Computed values

| Crystal | Space group | measured | Theory | V(300 K) from r2SCAN with phonon contributions [Å³/atom] |
|---|---|---|---|---|
| YTi4N6 | Cmcm, orthorhombic | - | r2SCAN, at 300 K with vibrations | 10.62 |
| Cu2InAlTe4 | I-4, tetragonal | - | r2SCAN+rVV10, at 300 K with vibrations | 28.64 |
| KLi3PbO4 | P-1 | volume = 12.34 Å³/atom (diffraction) | r2SCAN, at 300 K with vibrations | 12.60 |
| Ca2OsH6 | Fm-3m, cubic | - | r2SCAN, at 300 K with vibrations | 10.79 |